Computed values

r2SCAN run on LaCu2GaP (lanthanum copper gallium phosphide) [I4mm] finished: modulus of the copper nuclear quadrupole coupling e²Qq/h = 8.71 MHz, frequency of the uppermost Cu NQR line = 4.39 MHz, electric field gradient Vzz at Ga = 5.53 ×10²¹ V/m², Ga quadrupolar asymmetry parameter ηQ = 0.00, modulus of the gallium nuclear quadrupole coupling e²Qq/h = 22.9 MHz, frequency of the uppermost Ga NQR line = 11.4 MHz
r2SCAN+rVV10 run on AgCu2SbSe4 [I-42m], (110) surface finished: surface energy = 0.4 J m⁻²
r2SCAN run on Eu2ZnVO2S2 [P3m1] finished: Drude plasma energy ħΩ_p = 0.53 eV, Fermi-surface rms average of vF = 0.80 ×10⁵ m/s, resistivity–mean free path product (ρλ) = 176 ×10⁻¹⁶ Ω m², plasma frequency along the direction where it is lowest = 0.00 eV, highest plasma frequency ωp in any direction = 0.65 eV, ρλ along the most favorable axis = 117 ×10⁻¹⁶ Ω m²
r2SCAN run on Y6PuO12 (yttrium plutonium oxide) [R-3] finished: plutonium site moment = 2.05 Bohr magnetons
r2SCAN+rVV10 run on cubic TiRu(100)/tetragonal RbN3(001) interface finished: shortest film–substrate distance = 1.97 Å, interface dipole (ID) = 0.06 eV
HSE06 run on disilicon dinitride oxide [Cmc21], B substitutional on Si finished: magnetic moment (q = +1) = 2 Bohr magnetons, magnetic moment (q = 0) = 1 Bohr magnetons, magnetic moment (q = -1) = 0 Bohr magnetons
r2SCAN run on HfTi2Ni3PdAs4 [Pm] finished: elastic stiffness C11 = 207 GPa, elastic stiffness C12 = 107 GPa, elastic stiffness C13 = 97.4 GPa, elastic stiffness C22 = 226 GPa, elastic stiffness C23 = 116 GPa, elastic stiffness C33 = 271 GPa
r2SCAN run on ruthenium ditelluride [Pa-3] finished: CBM shift per unit temperature at room temperature excluding lattice expansion = 0.06 meV/K, ZPR_c at fixed lattice constants = 3 meV, conduction band edge shift at room temperature (fixed lattice) = 15 meV
r2SCAN+rVV10 with HSE06 band edges run on SiO2(100) [P41212]/tetragonal Sr2ZnN2(110) finished: valence band discontinuity ΔEv (positive if higher in the film) = -3.37 eV, conduction band discontinuity ΔEc (positive if higher in the film) = 2.57 eV
r2SCAN run on EuBeH4 [Pnma] finished: energy above the convex hull = 0.0 meV per atom, E_coh = 3.07 eV atom⁻¹, calculated density = 4.68 g/cm3
r2SCAN run on Nb-Rh-Cu compound NbRh2Cu [P4/mmm] finished: modulus of rigidity (G) = 105 GPa, E-modulus = 275 GPa, ν = 0.31, calculated density = 10.7 g/cm3, bulk modulus (K) = 239 GPa, universal anisotropy index (5G_V/GR + KV/KR − 6) = 0.43
r2SCAN+rVV10 shifted to the HSE06 gap run on Cu2NpCl6 (copper neptunium chloride) [P21/c] finished: n(0) = 2.08, high-frequency dielectric constant = 4.31, index of refraction at 589 nm = 2.36, birefringence in the long-wavelength limit = 0.221, birefringence Δn at 589 nm = 0.495, direct absorption onset at α = 1 μm⁻¹ = 2.27 eV
r2SCAN+rVV10 with HSE06 band edges run on hexagonal Ti3SiC2(0001)/orthorhombic MgB7(001) (remark: this method failed a lab check: a barrier's change between two metals on one substrate) finished: barrier height ΦBn = 0.786 eV, barrier height ΦBp = 1.37 eV
GFN1-xTB (tight binding) run on AlGa3P4 (aluminum gallium phosphide) [P3m1] finished: lowest q = 0 optical phonon frequency ν_opt (minus sign if imaginary) = 59.57 1/cm
LAK run on SrNi2P2 [I4/mmm] finished: density of states N(E) averaged over approximately EF ± 0.2 eV = 0.593 states/eV per atom
r2SCAN+rVV10 run on ZrTi3As2 [I4mm] finished: formation energy from the elements = -1.0 eV atom⁻¹
rev-vdW-DF2 run on Y6C3Te2 [C2/m] finished: mean atomic volume = 23 A^3/atom
r2SCAN run on NpCuAs2 [P4/nmm] finished: ⟨V_Bader⟩(Np) = 20.6 Å3, ⟨V_Bader⟩(Cu) = 12.7 Å3, ⟨V_Bader⟩(As) = 21.9 Å3
PBEsol run on lanthanum diselenide [Immm], biaxially strained by +2.25% in the (010) plane finished: lowest q = 0 optical phonon frequency ν_opt (minus sign if imaginary) = -38.89 1/cm
r2SCAN run on Rb2Co2RhS4 [Fmmm] finished: energy above the convex hull = 8 meV per atom, E_coh = 3.97 eV atom⁻¹, calculated density = 4.22 g/cm3
r2SCAN run on V-Ga compound V5Ga4 [P63/mcm] finished: maximum spin moment within an atomic sphere = 1.36 Bohr magnetons, avg. spin splitting (VBM − 1 eV to VBM) = 0.037 eV, avg. spin splitting (CBM to CBM + 1 eV) = 0.029 eV, highest degree of spin polarisation of an electric current = 0.0 %, E(best non-AM order) − E(best AM order) = -6.1 meV per magnetic atom
PBEsol run on YScZnIn [P42/mmc] finished: density of states N(E) averaged over approximately EF ± 0.4 eV = 0.708 states/eV per atom, ΔE vs. F-43m order = 16.87 meV per atom
PBEsol run on PtTe (platinum telluride) [R3m] (remark: without LO-TO splitting) finished: highest phonon wavenumber at q = 0 (without LO–TO splitting) = 198 1/cm; vs observed: PtTe (R-3m): highest zone-centre phonon 185.1 cm⁻¹ (film, Raman)
r2SCAN+rVV10 with HSE06 band edges run on tetragonal MgTa2O6(101)/cubic K2SnCl6(100) finished: valence band discontinuity ΔEv (positive if higher in the film) = -0.52 eV, conduction band discontinuity ΔEc (positive if higher in the film) = 0.23 eV